Within MACE-MPA-0 (machine-learned potential), B$_2$PSb in No. 160 (+3% strain applied along the [0001] axis) is found to have a cell volume per atom of 15.3 Å3/atom.
Within VASP (PBEsol with hybrid band edges), CuInSe$_2$:Zn (N_Zn = 10^15 cm⁻³, T$_{growth}$ = 750 °C, anion share = 1, Cu share = 0.86) is found to have a log10 of the compensating charge density in e/cm³ of 20.65 and a supersaturation of the dopant of -1.41 eV.
Hf$_3$ZrN$_4$ in No. 221 was studied in PW91, where its lowest zone-center optical phonon frequency (negative if imaginary) equals 142.6 cm^-1.
Within an optimally tuned hybrid (PBE-based), BaGeN$_2$ in No. 64 is found to have an optimally tuned α$_{SR}$ of 17.8 % and a position variance ⟨r²⟩ − ⟨r⟩² of the tuning Wannier function of 2.02 Å².
Within DFT (r2SCAN), RbLuF4 in Cmcm is found to have a cell volume per atom of 19.6 Å3/atom.
BeLi$_2$Se$_2$ in No. 115 was studied in r2SCAN+rVV10, where its cell volume per atom equals 16.1 Å3/atom.
PbCN$_2$ in No. 62 was studied in r2SCAN, of the electrons alone, at long wavelengths, where its real part of the refractive index equals 2.352 and its birefringence magnitude equals 0.635.
Tm$_4$Ba$_3$O$_9$ in No. 146 was studied in hybrid DFT (HSE06) (remark: 4f levels left out), where its theoretical bandgap equals 5.19 eV.
Ta$_2$NaRbO$_6$ in No. 25 was studied in DFT (r2SCAN), where its volumetric mass density equals 7.38 g/cm^3, its decomposition energy (negative if stable) equals 28 meV/atom and its E$_{coh}$ equals 6.33 eV per atom.
V$_2$SmK$_2$RbO$_8$ in No. 164 was studied in r2SCAN+rVV10, where its volumetric mass density equals 3.84 g/cm^3 and its decomposition energy (negative if stable) equals 15 meV/atom.
Within r2SCAN+rVV10, MgLu$_2$Se$_4$ in No. 10 is found to have a Fröhlich electron–LO-phonon coupling constant α for the conduction band of 1.41, a large electron polaron binding energy of 40.8 meV, a hole Fröhlich coupling constant α of 1.70, a large-polaron binding energy E$_p$ (holes) of 49.2 meV, a mean LO-phonon energy E$_{LO}$ of 28 meV and a static relative permittivity ε$_s$ entering the polaron model of 16.7.
RhNiCr in No. 11 was studied in DFT (r2SCAN), where its volumetric mass density equals 9.33 g/cm^3, its decomposition energy (negative if stable) equals 118 meV/atom, its E$_{coh}$ equals 4.51 eV per atom and its Fermi-level density of states equals 1.10 per eV per atom.
Within BLYP, IrO$_2$ in No. 136 (under biaxial strain of +2.4% in the (001) plane) is found to have a cell volume per atom of 11.8 Å3/atom. As measured, unstrained IrO2 (P42/mnm) has a volume of 10.68 Å³/atom (diffraction).
Within r2SCAN+U, TiFe$_2$MgO$_6$ in No. 146 is found to have a volumetric mass density of 4.54 g/cm^3.
Within r2SCAN+D3, SbAsO$_4$ in No. 11 is found to have a magnetic moment per atom of 0.00 μB/atom.
Within PBE0, Na$_2$CO$_3$ in No. 9 is found to have a magnetic moment per atom of 0.00 μB/atom.
Within DFT (PBE), InBN$_2$ in No. 115 is found to have a theoretical bandgap of 0.82 eV.
F₃K₄PZn in P6₃/mmc, #194 was studied in hybrid DFT (HSE06), where its theoretical bandgap equals 2.09 eV.
Within DFT (PBE), NiMn$_3$C in No. 115 is found to have a volumetric mass density of 7.01 g/cm^3, a decomposition energy (negative if stable) of 148 meV/atom, an E$_{coh}$ of 4.82 eV per atom and a Fermi-level density of states of 0.62 per eV per atom.
KCN in No. 186 was studied in DFT (r2SCAN), where its magnetic moment per atom equals 0.00 μB/atom.
Within DFT (r2SCAN), D022 Al$_3$Hf is found to have a magnetic moment per atom of 0.00 μB/atom.
BiBa$_2$ in No. 139 was studied in DFT (PBE), where its ΔE$_f$ equals -0.80 eV per atom.
Within DFT (r2SCAN), NbCsTeO$_6$ in No. 74 is found to have a shear modulus of 93 GPa and an E-modulus of 224 GPa.
Within DFT (r2SCAN), NiAs-type RhTe is found to have a volumetric mass density of 9.58 g/cm^3, an E$_{coh}$ of 4.20 eV per atom and a Fermi-level density of states of 0.58 per eV per atom.